{"compound": "(010)-oriented HgZnS2 surface", "space_group": "Pna21, no. 33", "system": "11.9 Å thin film", "method": "hybrid DFT (HSE06)", "calculated band gap [eV]": 2.3}
{"compound": "(100)-oriented YSc2N3 surface", "space_group": "Pmmn, no. 59", "system": "8.1 Å thin film", "method": "HISS", "calculated band gap [eV]": 1.2}
{"compound": "LaScAl2O6", "space_group": "P-3m1, no. 164", "system": "+1.5% strain applied along the [11-20] axis", "method": "WC", "calculated band gap [eV]": 3.5}
{"compound": "LiNbRhTl", "space_group": "F-43m, no. 216", "method": "optB88-vdW", "calculated band gap [eV]": 0.7}
{"compound": "K2FeGeTe4", "space_group": "I-42m, no. 121", "method": "hybrid DFT (HSE06)", "calculated band gap [eV]": 1.0}
{"compound": "In2PAs", "space_group": "P-4m2, no. 115", "method": "rev-vdW-DF2", "calculated band gap [eV]": 0.0}
{"compound": "Na2PdH2", "space_group": "I4/mmm, no. 139", "method": "hybrid DFT (HSE06)", "calculated band gap [eV]": 0.0}
{"compound": "Cu3CdTi4O12", "space_group": "Im-3", "method": "hybrid DFT (HSE06)", "calculated band gap [eV]": 3.3}
{"compound": "Mn4SnC2As", "space_group": "P-6m2", "method": "vdW-DF2", "remark": "not the ground state", "calculated band gap [eV]": 0.0}
{"compound": "C8H6ClN3O2S4", "space_group": "P-1, no. 2", "method": "hybrid DFT (HSE06)", "calculated band gap [eV]": 2.1}
{"compound": "Rb2CaThO4", "space_group": "P2/m, no. 10", "system": "+2.4% isotropic strain within the (010) plane", "method": "hybrid DFT (HSE06)", "calculated band gap [eV]": 4.4}
{"compound": "delafossite CuGaO2", "system": "+1% isotropic strain within the (10-10) plane", "method": "SCAN", "calculated band gap [eV]": 1.1, "observed": "unstrained CuGaO2 (R-3m): band gap = 2.55 eV (powder, optical absorption)"}
{"compound": "Zr4PtAg", "space_group": "P4/mmm, no. 123", "method": "DFT (r2SCAN)", "calculated band gap [eV]": 0.0}
{"compound": "BaAuSn2Ge", "space_group": "I4mm", "method": "HISS", "calculated band gap [eV]": 0.0}
{"compound": "C14H6Br2O2", "space_group": "P-1", "system": "at 4 GPa", "method": "HSE06+D3(BJ)", "calculated band gap [eV]": 1.9}
{"compound": "FrAuPo2", "space_group": "P4/mbm, no. 127", "method": "hybrid DFT (HSE06)", "calculated band gap [eV]": 0.9}
{"compound": "GeTl2Se2O8", "space_group": "R-3m", "method": "hybrid DFT (HSE06)", "calculated band gap [eV]": 4.4}
{"compound": "W2NiCu", "space_group": "I-4m2", "method": "DFT (r2SCAN)", "calculated band gap [eV]": 0.0}
{"compound": "Ni5PdS8", "space_group": "F-43m, no. 216", "method": "hybrid DFT (HSE06)", "calculated band gap [eV]": 0.0}
{"compound": "MgBr2·4H2O", "space_group": "P21/c", "method": "hybrid DFT (HSE06)", "calculated band gap [eV]": 5.9}
{"compound": "Cr2Ru5Rh5", "space_group": "P4mm, no. 99", "system": "62% unlike-species pairs, P4mm ordering", "method": "MS2", "calculated band gap [eV]": 0.0}
{"compound": "Y3Cu3Sb4", "space_group": "I-43d, no. 220", "method": "hybrid DFT (HSE06)", "calculated band gap [eV]": 0.6}
{"compound": "CaBi2O5", "space_group": "Pbca, no. 61", "method": "DFT (r2SCAN)", "calculated band gap [eV]": 1.0}
{"compound": "Na2YbNb2O7", "space_group": "Imm2", "method": "hybrid DFT (HSE06)", "calculated band gap [eV]": 0.6}